r²SCAN run on ZnAg6F12 [R-3, rhombohedral] finished: theoretical band gap = 0.00 eV
r²SCAN run on AlZn2Nb [P4/mmm, tetragonal] finished: resistivity from phonons at 300 K (in the basal plane) = 7.293 μΩ cm, resistivity from phonons at 300 K (along c) = 7.600 μΩ cm, electron-phonon coupling constant λ = 0.136, electrons' mean free path at 300 K = 25.27 nm
r²SCAN run on La2Zn2Al [C2/m] finished: reflectance (450 nm) = 59 %, reflectance (550 nm) = 61 %, reflectance (633 nm) = 59 %, reflectance (650 nm) = 59 %
r²SCAN run on Re3P4 [C2/m, monoclinic] finished: vibrational free energy (50 K) = 48 meV/atom, vibrational free energy (100 K) = 46 meV/atom, vibrational free energy (200 K) = 35 meV/atom, vibrational free energy (298 K) = 15 meV/atom, vibrational free energy (600 K) = -87 meV/atom, vibrational free energy (1000 K) = -280 meV/atom
r²SCAN run on MnV10 [C2/m, monoclinic] finished: density of states within about 0.4 eV of the Fermi level = 1.364 states/eV per atom
PBE0 run on NiTeO4 [P21/c, monoclinic] finished: net moment = 0.00 μB/atom
r²SCAN with HSE06 band edges run on anticotunnite lithium oxide, Zn replacing Li (Zn_Li), site 4c at 0.14 0.25 0.58, in the growth that favours it most finished: formation energy with Fermi level in mid gap = 2.13 eV
r²SCAN run on CuYF5 [C2/c, monoclinic], at 300 K finished: frequency below which heat is carried (50%) = 67 cm-1, frequency below which heat is carried (90%) = 291 cm-1
r²SCAN run on fergusonite erbium niobate finished: shear modulus = 66.3 GPa, Young's modulus = 175 GPa, Poisson ratio = 0.32, density = 7.48 g/cm³, hydrostatic bulk modulus = 159 GPa, universal anisotropy index = 0.84
r²SCAN+rVV10 run on Sc2La3Se7 [C2/m, monoclinic] (remark: metallic, and in good metals electrons carry most of the heat) finished: bulk over shear modulus = 2.20, longitudinal sound speed = 4.39 km/s, transverse sound speed = 2.34 km/s, mean sound speed = 2.61 km/s, Debye temperature = 262 K, minimum lattice thermal conductivity = 0.57 W/(m K)
r²SCAN run on Y6P5Br [C2/m] finished: absorption of a small sphere in water (400 to 700 nm) = 8.6 μm²/μm³, absorption of a small sphere in water (700 to 1350 nm) = 18 μm²/μm³
r²SCAN+SOC run on BPSe4 [I-4, tetragonal] finished: undoped Seebeck coefficient (900 K) = 86 μV/K
r²SCAN run on orthorhombic YF3 [Pnma] finished: thermal pressure at 300 K (a) = 5.0 MPa/K, thermal pressure at 300 K (b) = 4.6 MPa/K, thermal pressure at 300 K (c) = 4.8 MPa/K
r²SCAN run on NbRhP [Pnma], (001) surface, ending in Nb over P finished: work function = 4.11 eV
r²SCAN run on Ga3Co2Hf [P6/mmm, hexagonal] finished: colour CIELAB (L*) = 73, colour CIELAB (a*) = 5, colour CIELAB (b*) = 4, colour CIELAB (C*) = 7
GGA-PBEsol run on Sc2In2GaN5 [R-3m] finished: theoretical band gap = 1.62 eV
r²SCAN+rVV10 run on F-43m InAs(100) on F-43m CdSe(100), fit 3 finished: shortest distance across = 2.59 Å
r²SCAN+rVV10 run on Np2RbBr7 [Cmmm, orthorhombic] finished: effective density of valence states at 300 K = 1.4e+20 per cm³, distance to the next valence band of its spin = 0.01 eV, distance to the valence top of the other spin = 1.55 eV
r²SCAN run on InRuNi2Sc4 [R-3m, rhombohedral] finished: colour CIELAB (L*) = 71, colour CIELAB (a*) = -4, colour CIELAB (b*) = -1, colour CIELAB (C*) = 4
r²SCAN run on Fe4Mn8Y [Cm, monoclinic] finished: percent change of axes for 1 percent of volume (a) = 0.34, percent change of axes for 1 percent of volume (b) = 0.31, percent change of axes for 1 percent of volume (c) = 0.34
HSE run on IrAl5Ga2O12 [P-1, triclinic] finished: volume = 9.9 Å³/atom
r²SCAN+rVV10 run on Ba3LaS4 [P2/c] finished: energy of formation = -2.42 eV/atom
evGW@r²SCAN run on mercurous iodide [I4/mmm, tetragonal], at 0.5 GPa finished: theoretical band gap = 3.00 eV; vs expt.: HgI (I4/mmm): band gap 2.37 eV (at 300 K, by optical absorption, on a single crystal)
r²SCAN with HSE06's shift run on amorphous SiO2–Y2O3–Al2O3 (63.9 mol% SiO2, 21.1 mol% Y2O3, 15 mol% Al2O3) (remark: a learned potential made the glass) finished: theoretical Tauc gap = 6.322 eV, refractive index at 633 nm = 1.694